Simulation summary

Cd3MgSe4 (space group R3m, rhombohedral); PBEsol; formation energy: -0.72 eV/atom
a-Ge15As5Sb18Se62; a learned potential; density: 4.543 g/cm³; number density: 31.993 atoms/nm³; mean coordination: 2.590
Sc3Ni2Ag3 (space group P-62m, hexagonal); r2SCAN; states at the Fermi level per eV per atom of its element (Sc 3d): 1.11; states at the Fermi level per eV per atom of its element (Ni 3d): 0.32; states at the Fermi level per eV per atom of its element (Ag 4d): 0.050
NbO (space group Pm-3m, cubic), uniaxial strain ∥ [111]: +1%, transverse dimensions constant; PET-OMat-S (machine-learned potential); lowest optical phonon at the zone centre (negative if imaginary): 126.4 cm⁻¹
IrO2 (110) [P42/mnm] grown on ThRh3 (100) [Pm-3m]; r²SCAN+rVV10; work of separation: 3.94 J/m²; shortest distance across: 2.30 Å; contact potential: 2.62 eV
Ba5Yb8Zn4O21 (space group I4/m, tetragonal); r2SCAN; sizes of spin moments (with spin-orbit coupling, Yb): 0.84 μB
MoPtPdNi (space group P4mm); r2SCAN; formation energy: -0.13 eV/atom
BaYMn2O5 (space group P4/nmm, tetragonal); r²SCAN+U; net magnetic moment: 0.00 μB/atom; vs experiment: saturation moment per atom = 0.1056 μB (powder, magnetization)
Pb16Zr3Ti12TeO48 (space group I4mm, tetragonal); r²SCANh; density: 7.70 g/cm³
PbCdSn2S4 (space group Pm, monoclinic), atomically thin sheet, 1-layer; r²SCAN+rVV10 (remark: doubtful: a label or description may not fit the structure that was computed); lattice constant a: 4.070 Å; lattice constant b: 4.182 Å
La8Ir3AsTe4 (space group R-3m); r²SCAN+rVV10; states at the Fermi level: 0.57 per eV per atom
MgVCoPd5 (space group P4/mmm, tetragonal), double counting: fixed, bands: r2scan, kelvin: 600; r²SCAN+DMFT at 600 K with a fixed double counting; magnetic ions' share of the states at the poorer edge of the gap by DMFT, taken as 0 if there is no gap or a wide band sets it: 0.00 %
(101) BeZnSn2As4 surface (space group I-42m, tetragonal), terminated by half a plane of Zn, with As beneath; r2SCAN; empty surface states below conduction bottom: 0.12 eV; tensile surface stress averaged over directions: 1.5 N/m
VCoPd5Te2 (space group I4mm); r2SCAN; net magnetic moment: 0.00 μB/atom
NbCoZn2 (space group F-43m); r2SCAN; electrons per atom (filled shells, Nb 4d): 5.0; band centre from the Fermi level (filled shells, Nb 4d): -2.63 eV; electrons per atom (filled shells, Co 3d): 7.9; band centre from the Fermi level (filled shells, Co 3d): -2.15 eV; electrons per atom (filled shells, Zn 3d): 9.9; band centre from the Fermi level (filled shells, Zn 3d): -7.75 eV
FeS2 (100) [Pa-3] covered by Zr5Al3C (10-10) [P63/mcm]; r²SCAN+rVV10 with HSE06 band edges (remark: this method failed a lab check: a barrier's change between two metals on one substrate); electron barrier: 0.29 eV; hole barrier: 1.95 eV